Computed values

[r2SCAN meta-GGA] Ba6PtGeP (space group C2): computed E_gap = 0.0 eV
[r2SCAN meta-GGA] erbium rhodium aluminum germanide Er₂RhAl₄Ge₂ (space group I4/mmm, no. 139) (remark: 4f levels left out): computed E_gap = 0.0 eV
[HSE06 hybrid DFT] RbSnGeSbTe (space group P42): computed E_gap = 0.5 eV
[r2SCAN meta-GGA] Ca₁₁Mg(O₂)₆F₁₂ (space group P1, no. 1): computed E_gap = 4.1 eV
[r2SCAN meta-GGA] Ga₂SeTe₂ (space group Imm2, no. 44), at p = 8 GPa: computed E_gap = 0.8 eV; vs measured: Ga2SeTe2 (defect zincblende, vacancies without long-range order, F-43m) at ambient pressure: band gap 1.27 eV (optical transmission and reflectance)
[vdW-DF-C09] Sn₃S₂Te₄ (space group P3m1, no. 156), +1.5% uniaxial strain parallel to [112̄0]: computed E_gap = 0.0 eV
[HSE06 hybrid DFT] Li4NiPd3O8 (space group C2/m): computed E_gap = 1.5 eV
[HSE06 hybrid DFT] K₃Na₂AlGe₂S₈ (space group P1, no. 1): computed E_gap = 3.7 eV
[r2SCAN meta-GGA] copper aluminum germanide Cu₉Al₃Ge (space group P4̄2m, no. 111): computed E_gap = 0.0 eV
[mTASK] Mg₂Zn₂SSe₃ (space group P3m1, no. 156): computed E_gap = 3.5 eV
[HSE06 hybrid DFT] thorium titanium oxide ThTi₂O₆ (space group P3̄1m, no. 162): computed E_gap = 4.9 eV
[HSE06 hybrid DFT] YLaSi2 (space group Pmc21): computed E_gap = 0.0 eV
[HSE06 hybrid DFT] hafnium gold nitride HfAuN, (010) film, about 10 Å thick, orientation given in the ordered crystal's axes, with silver in place of the outermost gold: computed E_gap = 0.0 eV
[HSE06 hybrid DFT] intermetallic CaIrSn (101̄0) (space group P6̄2m, no. 189), 18.6 Å thick film: computed E_gap = 0.0 eV
[r²SCAN+U] calcium chromium oxide Ca₂Cr₂O₇ (space group P1̄, no. 2): computed E_gap = 0.2 eV
[HSE06 hybrid DFT] intermetallic CaScNi₂Al₄ (space group Amm2, no. 38), constrained to the YScNi₂Al₄ lattice: computed E_gap = 0.0 eV